First-principles data

Task: estimate the DFT-PBEsol result for Ag.
Answer: V/N 16.7 Å^3/atom
As measured, it has a volume of 17.06 Å³/atom (diffraction).

Task: estimate the DFT-r2SCAN result for HfWAlC (P-6m2).
Answer: V/N 14.6 Å^3/atom

Task: estimate the HSE06@PBE result for calcite CaCO₃ (R3̄c).
Answer: calculated minimum direct energy gap 7.381 eV

Q: What does DFT-PBEsol give for Ag1 O2 Sc1 (P6₃/mmc)?
A: The density is 5.667 g/cm³, the average nearest-neighbour interatomic distance is 2.068 Å, the lattice constant a is 3.189 Å, the lattice constant c is 12.30 Å and the mean Sc-site bond distance (CN = 6) is 2.104 Å.

Q: What does r2SCAN+rVV10 give for K2Sn2O3 (I213)?
A: The ¹¹⁹Sn Mössbauer quadrupole splitting ΔE_Q is 1.82 mm/s.

Task: estimate the DFT (LDA) result for In (I4/mmm) (-1.2% strain applied along the [100] axis).
Answer: V/N 25.0 Å^3/atom
As measured, unstrained In (I4/mmm) has a volume of 26.14 Å³/atom (diffraction).

Task: estimate the DFT-r2SCAN result for KBiF4 (P21/m).
Answer: density 5.91 g/cm³, formation energy with respect to competing phases 23 meV atom⁻¹ and crystal binding energy relative to isolated atoms 3.88 eV atom⁻¹

Task: estimate the r2SCAN+rVV10 result for B2 Ca2 Mg1 O6 (C2/m).
Answer: density 3.28 g/cm³, formation energy with respect to competing phases 3 meV atom⁻¹ and crystal binding energy relative to isolated atoms 6.37 eV atom⁻¹

Task: estimate the DFT-PBEsol result for Ca1 Pd1 Zn4 (P6̄m2) (wavelength: 532, thickness: 10).
Answer: lowest principal plasma energy 5.51 eV, ratio of the second-largest to the largest principal plasma energy 0.77, spectral reflectance at 532 nm 62 %, −ε_1/ε_2 at 532 nm 1.08, perceptual lightness L* 84 and red–green coordinate a* 0.00

Task: estimate the DFT-r2SCAN result for LiCdZn (P3m1).
Answer: V/N 16.8 Å^3/atom

Task: estimate the DFT-r2SCAN result for In1 K1 O2 (P6₃/mmc).
Answer: density 5.34 g/cm³, formation energy with respect to competing phases -116 meV atom⁻¹ and crystal binding energy relative to isolated atoms 4.05 eV atom⁻¹

Q: What does r2SCAN+U give for Cr2 O4 Si1 (Fddd)?
A: The density is 4.23 g/cm³ and the formation energy with respect to competing phases is 90 meV atom⁻¹.

Task: estimate the DFT (LDA) result for CdZnO2 (Pmc21) (+2% uniaxial strain along [001]).
Answer: calculated energy band gap 0.00 eV

Q: What does DFT-r2SCAN give for S2 Sr3 Te1 (P3̄m1)?
A: The V/N is 30.7 Å^3/atom.

Task: estimate the DFT-PBEsol result for B2 CoAl (Pm-3m).
Answer: single-crystal elastic constant C44 152.7 GPa, direction-averaged ω_p 4.019 eV, orientation-averaged ρλ product 17.18 10⁻¹⁶ Ω m², ν_H 0.246, polycrystalline P-wave velocity 7.456 km/s and shear sound speed (polycrystalline) 4.329 km/s

Q: What does PBE+D3(BJ) give for a 2D sheet of Al1 H1 O2 (Cmc2₁) (2 ML)?
A: The cleavage energy is 1.11 J m⁻².

Q: What does r2SCAN+rVV10 give for Cd6 Cs2 Pd1 (C2/m)?
A: The density is 5.28 g/cm³, the crystal binding energy relative to isolated atoms is 1.65 eV atom⁻¹ and the DOS at the Fermi level is 0.486 per eV per atom.

Task: estimate the r2SCAN+rVV10 result for Ga2 S6 Si1 Sr1 (P1).
Answer: max. k_t² 23.2 % and e_33,max 1.30 C/m2

Task: estimate the DFT-r2SCAN result for Cs2IrO3 (Immm) (remark: the magnetic order is undecided).
Answer: net magnetic moment μ 0.28 μ_B/atom

Task: estimate the r2SCAN+rVV10 result for As4 Sn3 (R3̄m).
Answer: V/N 23.7 Å^3/atom

Q: What does DFT-HSE06 give for Cu1 I2 La1 O1 (P4/nmm)?
A: The calculated energy band gap is 3.26 eV.

Q: What does spin-polarised G₀W₀@r2SCAN give for Be1 F4 Fe2 O4 S1 (Amm2) (start: r²SCAN)?
A: The G0W0 quasiparticle energy of the lowest unoccupied d level measured from E_C (r2SCAN start) is 0.00 eV.

Q: What does r2SCAN+U+rVV10 give for Cl6 Cr1 Rb2 V1 (C2/m) (remark: the magnetic order is undecided)?
A: The net magnetic moment μ is 0.00 μ_B/atom.

Q: What does r2SCAN+U give for F7 Fe1 Pb1 (Cmcm)?
A: The enthalpy of formation is -2.28 eV atom⁻¹.

Task: estimate the PBEsol0 result for ScInAlN3 (P3m1).
Answer: calculated minimum direct energy gap 4.255 eV

Q: What does r2SCAN+rVV10 give for P1 Rb1 S2 Se2 Sr1 (Pnma)?
A: The calculated lowest direct bandgap is 2.46 eV.

Task: estimate the PBE+D3(BJ) result for Pb1 Se1 Te1 Zn1 (R3m).
Answer: hole effective mass m_h* harmonically averaged over directions 0.434 m₀

Q: What does DFT-r2SCAN give for Ge1 O6 Si2 (C2) (remark: without LO-TO splitting)?
A: The top zone-centre optical mode is 1121 1/cm.

Q: What does MACE-MPA-0 (machine-learned potential) give for B1 In1 P2 (R3̄m)?
A: The lowest Γ-point phonon frequency excluding acoustic modes (imaginary reported as negative) is -305.7 1/cm.

Task: estimate the DFT-r2SCAN result for CsTlSe (P63mc).
Answer: static dielectric constant 9.7

Q: What does DFT-r2SCAN give for Ag1 Br1 I1 (P1̄) (wavelength: 700, thickness: 10)?
A: The lowest principal plasma energy is 0.62 eV, the photon-energy span of the optically clear window above the lowest-lying plasmon mode is 1.06 eV, the spectral reflectance at 700 nm is 45 %, the −ε_1/ε_2 at 700 nm is 0.64, the perceptual lightness L* is 71 and the red–green coordinate a* is 0.00.

Task: estimate the DFT-r2SCAN result for Cu4 K1 Rb1 Si2 (P3m1).
Answer: enthalpy of formation 0.00 eV atom⁻¹